At the HSE06 level, rhombohedral TlIn2PuI6 (R3, no. 146) shows a calculated least direct gap of 2.04 eV.

According to HSE06+D3, monoclinic PbMgGa2O4(OH)4 (Pm, no. 6) has a calculated least direct gap of 3.34 eV and a density of 5.86 g/cm³.

According to HSE06+D3, rhombohedral MgGa2Te4 (R-3m, no. 166) has a calculated least direct gap of 0.80 eV, a calculated band gap with spin-orbit coupling of 0.50 eV, a density of 5.50 g/cm³ and an energy above competing phases of 24 meV/atom.

According to HSE06, monoclinic Na2YScS4 (P2/m, no. 10) has a calculated least direct gap of 2.95 eV and a calculated band gap with spin-orbit coupling of 2.90 eV.

According to HSE06, monoclinic Sn2O(C4O4)·H2O (C2/m, no. 12) has a calculated least direct gap of 3.23 eV, a calculated band gap with spin-orbit coupling of 3.13 eV and a calculated least direct gap with spin-orbit coupling of 3.23 eV.

According to HSE06, PbFCl-type LaSeF (P4/nmm) has a calculated least direct gap of 1.99 eV, a calculated band gap with spin-orbit coupling of 1.82 eV and a calculated least direct gap with spin-orbit coupling of 1.82 eV. Experiment gives LaSeF (P4/nmm) a band gap of 2.2 eV and a band gap of 2.3 eV (powder, diffuse reflectance).

At the HSE06 level, rhombohedral K6Be4O(CO3)6 (R-3, no. 148) shows a calculated least direct gap of 6.67 eV and a calculated band gap with spin-orbit coupling of 6.67 eV.

According to r2SCAN, Na2PbPuF8 (Pmmm) has a calculated least direct gap of 0.95 eV and a calculated band gap with spin-orbit coupling of 1.00 eV.

According to revTPSS, rhombohedral K2Ca(CO3)2 (R-3m, no. 166) has a calculated least direct gap of 4.73 eV.

At the HSE06 level, trigonal Ba3CeAl2O8 (P-3m1, no. 164) shows a calculated least direct gap of 3.29 eV and a calculated band gap with spin-orbit coupling of 3.20 eV.

At the r2SCAN level, monoclinic heptascandium decachloride (Sc7Cl10) (C2/m, no. 12) shows a calculated least direct gap of 0.20 eV.

According to HSE06, La5O2NS4 (C2/m) has a calculated least direct gap of 2.76 eV and a calculated band gap with spin-orbit coupling of 2.27 eV.

At the r²SCAN+rVV10 level, KLiBr2 (Cmcm) shows a calculated least direct gap of 5.07 eV.

According to HSE06, monoclinic BaGeN2 (C2/c, no. 15) has a calculated least direct gap of 2.98 eV and a calculated band gap with spin-orbit coupling of 2.68 eV.

According to r2SCAN, orthorhombic indium tantalate (InTaO4) (Pbcn, no. 60) has a calculated least direct gap of 3.72 eV and a calculated band gap with spin-orbit coupling of 3.66 eV.

According to HSE06, tetragonal CsMg4BiSb2 (P4/mmm, no. 123) has a calculated least direct gap of 1.57 eV, a calculated band gap with spin-orbit coupling of 0.88 eV and a calculated least direct gap with spin-orbit coupling of 1.25 eV.

According to r²SCAN+rVV10, trigonal BaPaTaS6 (P-31c, no. 163) has a calculated least direct gap of 1.88 eV and a calculated band gap with spin-orbit coupling of 1.71 eV.

At the HSE06 level, AgNi2N4F5 (I4/mmm) shows a calculated least direct gap of 4.08 eV.

According to HSE06, double perovskite Ba2MgTeO6 has a calculated least direct gap of 3.94 eV, a calculated band gap with spin-orbit coupling of 3.94 eV and a calculated least direct gap with spin-orbit coupling of 3.94 eV.

At the HSE06 level, rhombohedral Ba4Mn3TiO12 (R-3m, no. 166) shows a calculated least direct gap of 3.61 eV.

At the HSE06 level, BONH2 (Cc) shows a calculated least direct gap of 7.75 eV.

At the HSE06 level, Na2ZrMo3O12 (C2/c) shows a calculated least direct gap of 4.25 eV and a calculated band gap with spin-orbit coupling of 4.18 eV.

At the HSE06 level, Li2HfTaIrPtGa2 (R3m) shows a calculated least direct gap of 2.10 eV, a calculated band gap with spin-orbit coupling of 1.77 eV, a density of 12.62 g/cm³ and an energy above competing phases of 13 meV/atom.

According to HSE06, orthorhombic YTeI (Pmmn, no. 59) has a calculated least direct gap of 2.08 eV, a calculated band gap with spin-orbit coupling of 1.79 eV and a calculated least direct gap with spin-orbit coupling of 1.84 eV.

According to HSE06, orthorhombic BaAg2SiS4 (I222, no. 23) has a calculated least direct gap of 2.28 eV and a calculated band gap with spin-orbit coupling of 1.96 eV. Experiment gives BaAg2SiS4 (I-42m) a smallest direct gap of 2.7 eV (powder, diffuse reflectance) and a band gap of 2.2 eV (powder, diffuse reflectance).

At the HSE06 level, monoclinic CsRbTl2Br4 (P2/m, no. 10) shows a calculated least direct gap of 4.01 eV, a calculated band gap with spin-orbit coupling of 3.69 eV and a calculated least direct gap with spin-orbit coupling of 3.79 eV.

According to HSE06, tetragonal AgAlSiSe4 (I-4, no. 82) has a calculated least direct gap of 3.28 eV.

According to HSE06, C14H8Br2F2O2 (P21/c) has a calculated least direct gap of 4.88 eV and a calculated band gap with spin-orbit coupling of 4.88 eV.

At the HSE06 level, OsSn (P213) shows a calculated least direct gap of 0.67 eV.

At the HSE06 level, tetragonal NaLiNiH4 (I4mm, no. 107) shows a calculated least direct gap of 1.85 eV.

According to HSE06, cubic Ba2BiPaO6 (Fm-3m, no. 225) has a calculated least direct gap of 3.77 eV, a calculated band gap with spin-orbit coupling of 3.24 eV and a calculated least direct gap with spin-orbit coupling of 3.54 eV.

According to HSE06, Y2Hf2O5Se2 (I4/mmm) has a calculated least direct gap of 3.08 eV, a calculated band gap with spin-orbit coupling of 2.92 eV and a calculated least direct gap with spin-orbit coupling of 2.92 eV.